{"compound": "TlCu2S2", "space_group": "I4/mmm, #139", "method": "r²SCAN", "distance to the convex hull [meV/atom]": 0.0, "cohesive energy Ec [eV per atom]": 3.51, "density of states at the Fermi energy [per eV per atom]": 0.51, "unenhanced Sommerfeld coefficient γ [mJ/(mol K²)]": 6.00, "calculated density [g/cm3]": 6.83, "SOC-corrected formation energy [eV per atom]": -0.320}
{"compound": "Ru4Ir3", "space_group": "P63/m, #176", "method": "r²SCAN", "distance to the convex hull [meV/atom]": 15, "cohesive energy Ec [eV per atom]": 6.69, "density of states at the Fermi energy [per eV per atom]": 0.76, "unenhanced Sommerfeld coefficient γ [mJ/(mol K²)]": 12.53, "calculated density [g/cm3]": 16.87, "SOC-corrected formation energy [eV per atom]": -0.043}
{"compound": "Ta-Bi-La-Zr-O glass (cation ratio Ta:Bi:La:Zr = 66:14:12:8)", "method": "r2SCAN+rVV10", "remark": "a learned potential made the glass", "vibrational entropy at 300 K [k_B per atom]": 2.63, "zero point energy EZP [meV/atom]": 67.0}
{"compound": "Al3P2As", "space_group": "Imm2, #44", "method": "r²SCAN", "frequency of the lowest Γ-point optical mode (negative values denote imaginary frequencies) [cm⁻¹]": 119.9, "average linear CTE at 300 K [ppm/°C]": 3.643, "Grüneisen constant γ at 300 K": 0.574, "isobaric heat capacity at 300 K [J/(mol K)]": 125.94, "S(298.15 K) [J/(mol K)]": 133.68}
{"compound": "RuPdPt6", "space_group": "P4/mmm", "method": "r²SCAN", "distance to the convex hull [meV/atom]": 7, "cohesive energy Ec [eV per atom]": 5.58, "density of states at the Fermi energy [per eV per atom]": 1.40, "unenhanced Sommerfeld coefficient γ [mJ/(mol K²)]": 26.48, "calculated density [g/cm3]": 18.95, "SOC-corrected formation energy [eV per atom]": -0.016}
{"compound": "PdVSe4", "space_group": "Cm, #8", "method": "r2SCAN+rVV10", "distance to the convex hull [meV/atom]": 51, "cohesive energy Ec [eV per atom]": 3.90, "density of states at the Fermi energy [per eV per atom]": 0.15, "unenhanced Sommerfeld coefficient γ [mJ/(mol K²)]": 2.04, "calculated density [g/cm3]": 6.14}
{"compound": "Y2CuSi", "space_group": "Amm2, #38", "method": "r²SCAN", "distance to the convex hull [meV/atom]": 15, "cohesive energy Ec [eV per atom]": 4.80, "density of states at the Fermi energy [per eV per atom]": 0.68, "unenhanced Sommerfeld coefficient γ [mJ/(mol K²)]": 6.44, "calculated density [g/cm3]": 5.04}
{"compound": "CaNi3", "space_group": "R-3m, #166", "method": "r²SCAN", "distance to the convex hull [meV/atom]": 0.0, "cohesive energy Ec [eV per atom]": 4.13, "density of states at the Fermi energy [per eV per atom]": 0.69, "unenhanced Sommerfeld coefficient γ [mJ/(mol K²)]": 6.48, "calculated density [g/cm3]": 6.33, "lab value": "Sommerfeld coefficient = 36.28 mJ/(mol K²) (with spin fluctuations fitted by a separate term, at a low temperature, by heat-pulse relaxation calorimetry, on a single crystal)"}